We ran MACE-MPA-0 (machine-learned potential) on C2 Hf1 Nb1 (R-3m, No. 166) (fixed HfZrC₂ cell) (remark: without LO-TO splitting) and found that its highest Γ-point phonon frequency is 592 cm^-1. When Au2Bi (Fd-3m) is calculated with DFT (LDA), the D(E) averaged from about 0.2 eV below to about 0.2 eV above E_F is 0.226 states/eV per atom. When Cs1 Ga2 In3 Te8 (C2/m, No. 12) is calculated with r2SCAN+rVV10, the atomic volume is 33.7 A^3/atom. We ran DFT-PBE on Ag1 Li1 Sc2 (P4/nmm, No. 129) and found that its density is 4.14 g/cm³, its energy above the lowest-energy combination of other phases is 27 meV per atom, its E_coh is 3.22 eV/atom and its DOS at the Fermi level is 0.98 per eV per atom. When NaBaRhH6 (F-43m) is calculated with at 0 K, r2SCAN, the largest clamped electro-optic coefficient is 2.96 pm/V, the clamped n³r/ε in the optimal direction (ε parallel to the applied field) is 2.08 pm/V and the largest n³r at constant strain is 19.8 pm/V. When Cd5 S3 Se3 Zn1 (P3m1, No. 156) is calculated with revPBE, the atomic volume is 27.3 A^3/atom. When the Va_P⁰ defect (next to 3 Al and 1 In) in Al1 In2 P3 (P3m1, No. 156) (24-atom host supercell) is calculated with DFT-PBE, the average outward breathing displacement of the defect's nearest neighbours is -0.085 Å and the maximum host-atom displacement Δr_max is 0.744 Å. We ran DFT-PBEsol on Na3LiO2 (Pn-3m) and found that its average high-frequency dielectric constant is 3.151, its orientationally averaged refractive index in the long-wavelength limit is 1.775 and its refractive index difference n_e − n_o is 0.000. When Ba1 Li7 Zn1 (P4/mmm, No. 123) is calculated with DFT-r2SCAN, the heat of formation is 0.01 eV/atom. We ran DFT-r2SCAN on Hg4 O4 S1 (P1, No. 1) and found that its atomic volume is 20.2 A^3/atom. When a 2D slab of Cl2 Cr1 O2 V1 (Pmm2, No. 25) (3 layers thick) is calculated with LDA+U, the energy of cleavage is 0.19 J m-2. We ran PET-OMat-S (machine-learned potential) on carbon (C) (Fd-3m, No. 227) (under uniaxial strain of -0.8% in the [001] direction) and found that its directionally averaged lattice thermal conductivity κ_L at room temperature is 2272 W/(m·K), its lattice thermal conductivity perpendicular to the c axis at room temperature is 2274 W/(m·K), its lattice contribution to the c-axis thermal conductivity at room temperature is 2269 W/(m·K) and its directionally averaged lattice thermal conductivity at room temperature without isotope scattering is 3213 W/(m·K). As measured, unstrained C (Fd-3m) has a thermal conductivity of 2200 W/(m K) (300 K). As measured, unstrained C (diamond, Fd-3m) has a thermal conductivity of 2000 W/(m K) (293 K) and a thermal conductivity of 2000 W/(m K) (type I). We ran r2SCAN+rVV10 on thallium phosphide (TlP) (P2₁/c, No. 14) and found that its heat of formation is 0.01 eV/atom. We ran DFT-r2SCAN on Ge1 Mg2 Te4 (Pnma, No. 62) and found that its net magnetic moment μ is 0.00 Bohr magnetons per atom. We ran DFT-HSE06 on titanium dichloride (TiCl₂) (P-3m1, No. 164) and found that its theoretical band gap E_g is 2.67 eV. We ran r2SCAN+rVV10 on niobium tetraiodide (NbI₄) (Cmc2₁, No. 36) and found that its net magnetic moment μ is 0.00 Bohr magnetons per atom.